DFT results

Calculations on ordered Mg0.6Cd0.4O (space group No. 10) with r2SCAN yield a volume of 11.1 Å³ per atom.
With HSE06, we obtain for GdIr2Si2 (space group No. 139) (+1% isotropic strain within the (001) plane) a volume of 16.7 Å³ per atom.
Calculations on CuAg5 (space group No. 12) with r2SCAN yield a volume of 16.4 Å³ per atom.
With r2SCAN, we obtain for Dy3Ni2Ga3 (space group No. 63) a volume of 19.2 Å³ per atom.
With r2SCAN, we obtain for Lu7Pt16Cu8Be (space group Imm2) a volume of 15.7 Å³ per atom.
With r2SCAN, we obtain for CsAuSeS (space group No. 26) (SL with (m, n) = (2, 2)) a volume of 31.2 Å³ per atom.
Calculations on La12Co5Pt (space group No. 12) with r2SCAN+rVV10 yield a volume of 30.5 Å³ per atom.
Calculations on MgPdIn4 (space group No. 63) with r2SCAN yield a volume of 22.8 Å³ per atom.
Calculations on Al4N3P (space group No. 38) with PBEsol yield a volume of 12.6 Å³ per atom.
With revPBE, we obtain for CoBr2 (space group P-3m1) (remark: it relaxed far from the starting structure) a volume of 35.6 Å³ per atom.
With HSE06, we obtain for SrNb2Au2 (space group No. 139) a volume of 22.1 Å³ per atom.
Calculations on Ti2CoRuGe2 (space group No. 26) with r2SCAN+rVV10 yield a volume of 14.3 Å³ per atom.
With r2SCAN, we obtain for TlPb2BrF4 (space group No. 123) a volume of 21.5 Å³ per atom.
Calculations on W2V2STe7 (space group No. 156) with rev-vdW-DF2 yield a volume of 24.2 Å³ per atom.
With r2SCAN, we obtain for Pa2Os2In (space group No. 127) a volume of 21.0 Å³ per atom.
Calculations on MgPt6Al (space group No. 123) with PBEsol yield a volume of 14.7 Å³ per atom.
With r2SCAN+U, we obtain for CaMnTeO6 (space group No. 163) a volume of 12.4 Å³ per atom.
Calculations on CoF2 (space group P42/mnm) with r2SCAN0 yield a volume of 11.5 Å³ per atom. Experimentally, CoF2 (P42/mnm) has a volume of 11.69 Å³/atom (diffraction).
Calculations on In4GaO6(PO4) (space group P-1) with r2SCAN yield a volume of 12.8 Å³ per atom.
Calculations on Ge2Bi2Se5 (space group No. 160) with LDA yield a volume of 24.9 Å³ per atom.
Calculations on ZrCuP (space group No. 187) with r2SCAN yield a volume of 15.2 Å³ per atom.
Calculations on Ba2LaMg (space group No. 99) with r2SCAN yield a volume of 47.1 Å³ per atom.
Calculations on Ca3LaHfTa3O14 (space group No. 166) with HSE06 yield a volume of 13.3 Å³ per atom.
With r2SCAN, we obtain for ScPdCuAu (space group No. 119) a volume of 15.7 Å³ per atom.